formula & space group & system & observed & theory & remark & result \\
\hline
cubic PtAl(100) with a hexagonal Hf(10$\bar{1}$0) overlayer & - & - & - & r2SCAN+rVV10 & - & interfacial work of separation 3.52 J m⁻²; shortest distance across the interface 2.58 angstrom; work function difference (Hf minus PtAl) -0.61 eV \\
Pd$_{3}$Se$_{8}$Ta$_{2}$ & Pbam, no. 55 & N$_{\mathrm{Se}}$, 4g site at (0.03, 0.84, 0) & - & r2SCAN with HSE06 band edges & - & (−/+) thermodynamic transition level above the valence band edge 0.41 eV; (−/+) thermodynamic transition level below the conduction band edge 0.83 eV \\
InPd$_{2}$Sc$_{2}$ & P4/mbm, no. 127 & - & - & DFT (r2SCAN) & - & avg. Bader vol. (Sc) 11.1 Å^3; avg. Bader vol. (Pd) 23.8 Å^3; avg. Bader vol. (In) 25.1 Å^3 \\
BaPdPtO6 & P312 & - & - & DFT (r2SCAN) & - & modulus of rigidity 34.1 GPa; elastic modulus 91.3 GPa; lateral contraction ratio ν 0.34; density 6.51 g/cm^3; bulk modulus (K) 89.0 GPa; A$_{U}$ 0.93 \\
O$_{3}$SY$_{3}$ & R$\bar{3}$, no. 148 & holes & - & r2SCAN+SOC & The undoped crystal's own electrons and holes change the coefficient by 10 μV/K or more up to 10¹⁸ per cm³ at 600 K and up to 10¹⁹ at 900 K, and the second set's often at heavier doping and lower temperature too. Those values, of which some even have their sign reversed, hang on the gap, and on giving electrons and holes the same relaxation time. r2SCAN usually makes a gap too narrow. HSE06 gives these bands a gap of 1.39 eV & Seebeck coefficient S at T = 900 K and doping concentration 1e+18 cm⁻³ -300 uV/K; Seebeck coefficient S at T = 900 K and doping concentration 1e+19 cm⁻³ 466 uV/K; Seebeck coefficient S at T = 900 K and doping concentration 1e+20 cm⁻³ 409 uV/K; Seebeck coefficient S at T = 900 K and doping concentration 1e+21 cm⁻³ 206 uV/K \\
CS$_{3}$Sc$_{8}$ & R$\bar{3}$m, no. 166 & - & - & DFT (r2SCAN) & - & ε$_{1}$ at 633 nm -0.74; absorptive part ε$_{2}$ of the complex permittivity for 633 nm light 12 \\
BaPd$_{2}$S$_{4}$Sn & I$\bar{4}$2m, no. 121 & - & - & DFT (r2SCAN) & - & N(E$_{F}$) including spin-orbit coupling 0.22 per eV per atom \\
BaSrSbF & P4/nmm & - & - & DFT-PBEsol & without LO-TO splitting & ω$_{max}$(Γ) 209 cm⁻¹ \\
CrSi & P4/nmm & - & CrSi (P213): volume 12.33 Å³/atom (diffraction) & DFT (r2SCAN) & - & mean atomic volume 11.6 Å^3/atom \\
Hg2ZnTe3 & Cc & - & - & r2SCAN+rVV10 & - & CBM effective mass 0.03 m0 \\
MnNiAs6 & C2/m & - & - & DFT (r2SCAN) & - & density of states at the Fermi energy 0.42 per eV per atom \\
K$_{3}$MnS$_{8}$Y$_{3}$ & R$\bar{3}$m, no. 166 & - & - & r2SCAN+rVV10 & - & E$_{hull}$ 82 meV per atom; cohesive energy (E$_{coh}$) 4.77 eV/atom; density 2.98 g/cm^3 \\